Calculated properties

Calculations on electrons in the conduction band of cubic neodymium aluminate with r2SCAN + SOC yield a Seebeck coefficient (1e+18 cm⁻³ doping, 300 K) of -442 uV/K, a Seebeck coefficient (1e+19 cm⁻³ doping, 300 K) of -248 uV/K, a Seebeck coefficient (1e+20 cm⁻³ doping, 300 K) of -89 uV/K and a Seebeck coefficient (1e+21 cm⁻³ doping, 300 K) of -22 uV/K.
With r2SCAN+U, we obtain for Sr2NiPuO6 in P21/c a net magnetic moment μ of 0.40 μB per atom.
Calculations on MgPb$_5$ZnTe$_7$ in R3m with HSEsol yield a calculated bandgap of 0.94 eV.
Calculations on RbCdInCl$_6$ in P312 with SevenNet-l3i5 (machine-learned potential) yield a volume of 32.4 Å^3/atom.
With HSE06 + SOC, we obtain for the GaP$_{0.8125}$Sb$_{0.1875}$–Al$_{0.25}$Ga$_{0.75}$P heterointerface on Al$_{0.25}$Ga$_{0.75}$P(110) a conduction band lineup (second layer measured from the first layer) of 0.194 eV, a valence band lineup (first layer measured from the second layer) of 0.786 eV, a calculated band gap E$_g$ of the first layer of 1.256 eV and a calculated band gap E$_g$ of the second layer of 2.236 eV.
With r2SCAN with HSE06 band edges, we obtain for the Si self-interstitial (Si$_\text{i}$) in zirconium silicate (ZrSiO$_4$) in I4$_1$/amd a charge-state transition level (+4/+2) referenced to the VBM of 4.10 eV, a charge-state transition level (+4/+2) under the CBM of 2.34 eV, a charge-state transition level (+2/0) referenced to the VBM of 4.66 eV, a charge-state transition level (+2/0) under the CBM of 1.78 eV, a charge-state transition level (0/-2) referenced to the VBM of 5.24 eV and a charge-state transition level (0/-2) under the CBM of 1.20 eV.
Calculations on PbBeGeO4 in Cm with r2SCAN yield an energy above hull (E$_{hull}$) of 19 meV per atom, a cohesive energy of 5.13 eV per atom, a theoretical density of 6.18 g/cm3 and a DFT+SOC formation energy of -1.964 eV per atom.
With r2SCAN, we obtain for 6H-ZnS in P63mc a fixed-lattice el-ph contribution to dE_g/dT at 300 K of -0.41 meV/K, a zero-point vibrational correction to the bandgap without lattice expansion of -105 meV and a vibrational correction to the static bandgap at 300 K without lattice expansion of -190 meV.
With r2SCAN, we obtain for KBeScS3 in Cmcm an energy above hull (E$_{hull}$) of 11 meV per atom, a cohesive energy of 4.67 eV per atom and a theoretical density of 2.46 g/cm3.
With r2SCAN, we obtain for Hf$_2$Cu$_3$Au in P4mm a net spin magnetisation including spin-orbit coupling of 0.62 μB per formula unit.
Calculations on NaAlSbH in P63mc with PBEsol (remark: without LO-TO splitting) yield an ω$_{max}$(Γ) of 1608 cm-1.
Calculations on Zn(TFSI)2 (ZnC$_4$N$_2$S$_4$O$_8$F$_{12}$) in P2$_1$/c with r2SCAN+rVV10 yield a Pugh ratio (K/G) of 1.46, a speed of longitudinal sound waves of 3.32 km s⁻¹, a transverse wave speed c$_T$ of 1.99 km s⁻¹, an average speed of sound of 2.20 km s⁻¹, a θ$_{Debye}$ of 283 K and a minimum phonon thermal conductivity of 0.76 W m-1 K-1.
With PBEsol, we obtain for chalcopyrite copper indium sulfide in I$\bar{4}$2d (-1.5% biaxial strain in the (001) plane) (remark: without LO-TO splitting) an ω$_{max}$(Γ) of 326 cm-1. Measurements on unstrained CuInS2 (I-42d) find a highest zone-centre phonon of 328 cm⁻¹ (infrared spectroscopy).
With HSE06, we obtain for ScRhAu$_2$ in P4/mmm (+1.5% uniaxial strain along [110]) a frequency of the lowest Γ-point optical mode (negative values denote imaginary frequencies) of 94.35 cm-1.
With r2SCAN+U+rVV10, we obtain for MnV$_2$O$_5$ in Cmcm a bulk modulus K of 108 GPa.
With PBEsol, we obtain for ordered Cd$_{0.2}$Zn$_{0.8}$Te in R3m a Θ$_D$ (elastic) of 207.0 K.